Computed values

| Compound | Space group | Theory | Result | measured |
|---|---|---|---|---|
| BaY₂O₄ | Pnma, #62 | DFT-r2SCAN | average linear thermal expansivity at T = 300 K 9.6 ppm/K; average linear thermal expansion coefficient between 300 and 1000 K 10.6 ppm/K; coefficient of thermal expansion at 300 K in the full quasiharmonic approximation 10.0 ppm/K; Gruneisen constant at 300 K 1.55; thermal pressure coefficient γ_V at 300 K 3.5 MPa/K; ΔV_ZP/V_static 0.60 % of volume | linear thermal expansion coefficient 10.8 10⁻⁶/K (polycrystal, 88% dense, 300 to 1000 K, dilatometry) |
| theta-CuAl₂ | - | DFT-r2SCAN | average linear thermal expansivity at T = 300 K 14.7 ppm/K; average linear thermal expansion coefficient between 300 and 1000 K 15.8 ppm/K; coefficient of thermal expansion at 300 K in the full quasiharmonic approximation 15.9 ppm/K; electronic contribution to the thermal expansion coefficient 0.1 ppm/K; Gruneisen constant at 300 K 1.86; thermal pressure coefficient γ_V at 300 K 4.9 MPa/K | linear thermal expansion coefficient 16.1 10⁻⁶/K |